We ran r²SCAN+rVV10 on InPuBr4 (C2/c) and found that its electron effective mass is 21.00 m₀. We ran GGA-PBEsol on K2PtS2 (Cmc21) (at 4 GPa) and found that its lowest Γ-point phonon frequency excluding acoustic modes (imaginary reported as negative) is 24.90 cm⁻¹, its ⟨ε_∞⟩ is 5.613 and its long-wavelength refractive index n_∞ averaged over polarisation directions is 2.369. We ran GGA-PBEsol on Mg4ZnS5 (I-4m2) and found that its lowest Γ-point phonon frequency excluding acoustic modes (imaginary reported as negative) is 56.61 cm⁻¹, its ⟨ε_∞⟩ is 4.459, its mean phonon thermal conductivity κ_ph at a temperature of 300 K is 13.86 W/m-K, its in-plane (⊥ c) lattice thermal conductivity at 300 K is 16.44 W/m-K, its mean κ_lat of the monoisotopic crystal at T = 300 K is 14.38 W/m-K and its long-wavelength refractive index n_∞ averaged over polarisation directions is 2.111. We ran r²SCAN on Mg4Ag2Zn2Ga (P-1) and found that its volume is 18.1 A^3/atom. When LaPdGe (I41md) is calculated with r²SCAN, the Pd–Ge nearest-neighbor distance is 2.49 angstrom and the La–Ge nearest-neighbor distance is 3.27 angstrom. We ran r²SCAN on electron self-trapping in M-HoTaO4 and found that its polaron binding energy is 0.63 eV, its level position below the CBM is 1.62 eV, its lattice distortion energy is 0.99 eV and its migration barrier is 0.16 eV. When TaW2Mo2C5 (P3m1) is calculated with MACE-MPA-0 (machine-learned potential), the elastic stiffness c44 is 128.3 GPa, the ν_H is 0.318, the longitudinal sound speed in the polycrystalline material is 7.056 km s⁻¹, the v_t (polycrystal) is 3.643 km s⁻¹ and the Debye temperature from elastic constants is 554.0 K. We ran r²SCAN on ScTi2B2N2 (R-3m) and found that its calculated band-gap energy is 0.00 eV. We ran r²SCAN+rVV10 with HSE06 band edges on Fm-3m CaO(100) on Fm-3m NaF(100) and found that its band offset VBM(CaO) − VBM(NaF) is 3.49 eV and its band offset CBM(CaO) − CBM(NaF) is -0.0377 eV. When Zr3IrPtAuZn3 (P-6) is calculated with r²SCAN, the magnitude of C_Q(Zn) is 8.64 MHz and the position of the highest-frequency peak in the zinc NQR spectrum is 2.35 MHz. When BaGa2GeO6 (R-3) (R-3 order with 67% unlike pairs) is calculated with r²SCAN, the volume is 13.9 A^3/atom. We ran r²SCAN on FePt6Ag (P4/mmm) and found that its electronic DOS at the Fermi energy is 0.79 per eV per atom. We ran r²SCAN with HSE06 band edges on O-site C (C_O) in cubic Y2O3 (Ia-3) (in the growth that favours it most) (remark: further charges may be stable) and found that its defect formation energy with E_F halfway between the VBM and CBM is 3.27 eV. We ran HSE on Zn4GaGe (Pmmm) and found that its calculated band-gap energy is 0.00 eV. We ran r²SCAN+rVV10 shifted to the HSE06 gap on Sn5(BF4)F9 (P21/c) and found that its photon energy at which the direct absorption coefficient reaches 1 μm⁻¹ is 4.96 eV, its calculated absorption threshold measured from the band-gap energy is 0.04 eV, its photon energy at which the direct absorption coefficient reaches 10 μm⁻¹ is 5.24 eV, its direct-transition absorption coefficient α(589 nm) is 0.00 per μm and its ideal solar cell efficiency for a 0.5 μm thick absorber with direct absorption only is 0.0 %. When K7Nb(SO4)6 (R-3) is calculated with r²SCAN, the principal EFG component V_zz at the Nb site is -2.00 ×10²¹ V/m², the Nb quadrupolar asymmetry parameter η_Q is 0.00, the magnitude of C_Q(Nb) is 15.5 MHz, the position of the highest-frequency peak in the niobium NQR spectrum is 2.58 MHz, the principal EFG component V_zz at the S site is 6.08 ×10²¹ V/m² and the S quadrupolar asymmetry parameter η_Q is 0.10. We ran r²SCAN + spin-orbit coupling on Ba3Sb2P (P-62m) (remark: The undoped crystal's own electrons and holes change the coefficient by 10 μV/K or more up to 10¹⁹ per cm³ at 600 K and up to 10²⁰ at 900 K, and the second set's often at heavier doping and lower temperature too. Those values, of which some even have their sign reversed, hang on the gap, and on giving electrons and holes the same relaxation time. r2SCAN usually makes a gap too narrow. HSE06 gives these bands a gap of 0.62 eV) and found that its intrinsic a-axis thermopower at 300 K is 334 μV K⁻¹, its intrinsic a-axis thermopower at 600 K is 248 μV K⁻¹, its intrinsic a-axis thermopower at 900 K is 185 μV K⁻¹, its intrinsic S_cc(300 K) is -593 μV K⁻¹, its intrinsic S_cc(600 K) is -402 μV K⁻¹ and its intrinsic S_cc(900 K) is -335 μV K⁻¹. We ran PBEsol + spin-orbit coupling on LaAu3In4 (P4/mmm) and found that its resistivity at 300 K with current parallel to a is 17 micro-ohm cm and its electrical resistivity along the c axis at 300 K is 56 micro-ohm cm. When ScTiCo4 (F-43m) is calculated with r²SCAN, the formation energy per atom is -0.23 eV per atom. We ran r²SCAN with HSE06 band edges on Mo on the Mg site (Mo_Mg) in majindeite (Mg2Mo3O8) (site 2b at 1/3 2/3 0.44) (remark: further charges may be stable) and found that its E_ZPL (electron capture, initial charge +2) is 2.01 eV, its reorganization energy for electron capture by the q = +2 defect is 0.29 eV, its average phonon energy ⟨ħω⟩ for electron trapping at a defect of charge +2 is 71 meV, its lower bound to the Huang-Rhys S factor for electron capture at a centre in charge state +2 is 4.1 and its PL peak position for radiative electron capture by the +2 charge state is 1.71 eV. We ran rMS-RPBEl on PtNi2In (I-4m2) and found that its electronic DOS in a window of about ±0.2 eV centered on the Fermi energy is 1.328 states/eV per atom and its mean Fermi velocity ⟨v_F⟩ is 2.287 10⁵ m/s. When Bi12SnO20 (I23) is calculated with r²SCAN + spin-orbit coupling, the spin splitting ΔE_VB is 2 meV and the conduction-band spin splitting is 150 meV. When Bi substituting for Ga in wurtzite GaP (P63mc) (12.5% Bi) is calculated with r²SCANh, the calculated width of the largest electronic gap close to E_F is 0.762 eV and the calculated energy of the lowest unoccupied state relative to the highest occupied state is 0.762 eV. As measured, GaP (P63mc) has a band gap of 2.19 eV (nanostructure, film, 10 K, photoluminescence excitation). We ran r²SCAN with HSE06 band edges on Te on the K site (Te_K) in K2TeO3 (P-3) (site 1b at 0 0 0.5, in the growth that favours it most) and found that its energy of formation for net charge +3 with the electron chemical potential at the VBM is -3.19 eV, its energy of formation for net charge +2 with the electron chemical potential at the VBM is -1.42 eV, its energy of formation for net charge +1 with the electron chemical potential at the VBM is -0.27 eV, its energy of formation for net charge 0 with the electron chemical potential at the VBM is 2.30 eV, its energy of formation for net charge -1 with the electron chemical potential at the VBM is 4.54 eV and its energy of formation for net charge -2 with the electron chemical potential at the VBM is 8.25 eV. When a vertical Mo0.75W0.25Se2/WSeS heterostructure of monolayers is calculated with HSE06 with r²SCAN's spin-orbit shift, the calculated band gap of WSeS is 1.90 eV and the calculated band gap of Mo0.75W0.25Se2 is 1.78 eV. We ran r²SCAN+rVV10 on FrK2TaTe4 (I-42m) and found that its electron effective mass m_n* (density of states) is 0.89 m₀, its effective DOS N_c (T = 300 K) is 2.1e+19 cm^-3, its ΔE to next CB is 0.01 eV, its m_h is 0.88 m₀, its hole density-of-states effective mass is 0.81 m₀ and its valence-band effective DOS at 300 K is 1.8e+19 cm^-3. We ran r²SCAN+rVV10 on C10H14N3O8P (P-1) and found that its effective mass m_n* for electrons 10° away from [111] is 27 m₀ and its effective mass m_n* for electrons 14° away from [1−10] is 47 m₀. We ran r²SCAN on Au2ZnSn2 (P21/m) and found that its Au 5d PDOS at E_F (states/eV/Au atom) is 0.087, its Zn 3d PDOS at E_F (states/eV/Zn atom) is 0.006, its Sn 5s PDOS at E_F (states/eV/Sn atom) is 0.088 and its Sn 5p PDOS at E_F (states/eV/Sn atom) is 0.44. When Fe2AlB2 MAB phase is calculated with r²SCAN, the net magnetization is 0.60 μ_B/atom. Experiment gives Fe2AlB2 (Cmmm) a net moment of 0.48 μB/atom (at 2 K, by magnetometry, on a single crystal). We ran r²SCAN with HSE06 band edges on interstitial H (H_i) in rhombohedral LaGaO3 (R-3c) and found that its ε(+1/−1) − E_v is 4.09 eV and its E_c − ε(+1/−1) is 1.38 eV. When Fe6Rh3N (R-3m) is calculated with r²SCAN, the principal EFG component V_zz at the Rh site is -1.86 ×10²¹ V/m² and the Rh quadrupolar asymmetry parameter η_Q is 0.76. We ran r²SCAN on TaNi9Si2 (P4/mmm) and found that its intraband plasma frequency is 2.28 eV, its root-mean-square Fermi velocity is 2.63 ×10⁵ m/s, its product of electrical resistivity ρ and carrier mean free path λ is 26.3 ×10⁻¹⁶ Ω m², its minimum plasma frequency is 1.23 eV, its max. plasma freq. is 2.65 eV and its product of bulk resistivity and mean free path (ρ_0λ) along the optimal axis is 19.8 ×10⁻¹⁶ Ω m².